Computed values

* Y₅In₂Si [Pbam]: r2SCAN energy above the ground-state hull 59 meV per atom, cohesive energy per atom 4.33 eV atom⁻¹, DOS at EF 0.56 per eV per atom, band-structure Sommerfeld coefficient γ_band 10.48 mJ/(mol K²), volumetric mass density 5.30 g/cc
* GdCu₄Ag [F-43m]: r2SCAN phonon entropy at 50 K 24.0 J/(mol K), phonon entropy at 100 K 80.4 J/(mol K), phonon entropy at 200 K 166.8 J/(mol K), phonon entropy at 298 K 223.2 J/(mol K), phonon entropy at 600 K 325.2 J/(mol K), phonon entropy at 1000 K 401.4 J/(mol K)
* LaIr₂AlB [Cmcm]: r2SCAN energy above the ground-state hull 80 meV per atom, cohesive energy per atom 6.42 eV atom⁻¹, DOS at EF 0.51 per eV per atom, band-structure Sommerfeld coefficient γ_band 6.00 mJ/(mol K²), volumetric mass density 10.77 g/cc, formation enthalpy with spin-orbit coupling -0.824 eV atom⁻¹
* Lu2Sn2O7 [Fd-3m], element: Lu: a learned potential, harmonic, at constant volume, on a structure that the potential relaxed and DFT didn't constant-volume heat capacity CV at 298 K (MLIP, harmonic approximation) 210 J/(mol K); vs measured: heat capacity = 212.4 J/(mol K) (powder, 298.15 K, adiabatic calorimetry)
* Ni₆Zn₂N(111) slab [Fm-3m], film thickness 8.3 Å: PBEsol+DMFT electronic specific heat coefficient Cel/T 19.080 mJ/(mol K²)
* BaCoInO₄ [P2₁]: PET-OMat, harmonic, at constant volume, on a structure that the potential relaxed and DFT didn't constant-volume heat capacity CV at 298 K (MLIP, harmonic approximation) 149.8 J/(mol K)
* In₂MoO₅ [C2/c]: PET-OMat, harmonic, on a structure that the potential relaxed and DFT didn't upper-to-lower edge frequency ratio of the lowest phonon band gap (machine-learning potential, 1 if no gap) 1.07, zero-point energy from a machine-learned potential 60.5 meV per atom, S_vib (298 K, MLIP) 170.4 J/(mol K)
* titanium disulfide (TiS2) [Pa-3]: PBEsol+DMFT electronic specific heat coefficient Cel/T 1.056 mJ/(mol K²); vs measured: TiS2 (P-3m1): Sommerfeld coefficient = 0.81 mJ/(mol K²) (metallic, degenerate sample, low-temperature heat capacity)